Calculated properties

[MACE-MPA-0 (machine-learned potential)] YMn2PbSi [I4mm] (remark: not the ground state; without LO-TO splitting): highest zone-center phonon = 319 cm-1
[r2SCAN+rVV10] BaLaCuSe3 [Pnma] (remark: without LO-TO splitting): highest zone-center phonon = 196 cm-1
[PBEsol] YScIn2N4 [P4mm], -2% isotropic strain within the (001) plane (remark: without LO-TO splitting): highest zone-center phonon = 584 cm-1
[HSEsol] HfPtO4 [I4_1md], fixed GePtO4 cell (remark: without LO-TO splitting): highest zone-center phonon = 1026 cm-1
[HSE06] Ga2S3 [Pbcn] (remark: without LO-TO splitting): highest zone-center phonon = 403 cm-1 [experimental value: Ga2S3 (Cc): highest zone-centre phonon = 407 cm⁻¹ (powder, Raman scattering)]
[PET-OMat-S (machine-learned potential)] LiIrBi2O6 [R3], -2.4% isotropic strain within the (11-20) plane (remark: without LO-TO splitting): highest zone-center phonon = 614 cm-1
[r2SCAN+U+rVV10] CsW3Cl9 [P-3] (remark: without LO-TO splitting): highest zone-center phonon = 339 cm-1
[PET-OMat-S (machine-learned potential)] Rb4Te3Se [Pm] (remark: without LO-TO splitting): highest zone-center phonon = 190 cm-1
[r2SCAN+U] GaVO4 [Cmcm] (remark: without LO-TO splitting): highest zone-center phonon = 962 cm-1
[LDA] CO2 [R-3m], external pressure of 6 GPa (remark: without LO-TO splitting): highest zone-center phonon = 2354 cm-1 [experimental value: CO2 (alpha-CO2 (cubic), Pa-3): highest zone-centre phonon = 2344 cm⁻¹ (film, 65 K, infrared transmission spectroscopy)]
[HSE06] CaCl2-type PtO2 (remark: without LO-TO splitting): highest zone-center phonon = 779 cm-1 [experimental value: PtO2 (α, P-3m1): highest zone-centre phonon = 560 cm⁻¹ (Eg, highest of Raman-active modes only, Raman scattering)]
[WC] RbLi2Sb [R-3m] (remark: without LO-TO splitting): highest zone-center phonon = 403 cm-1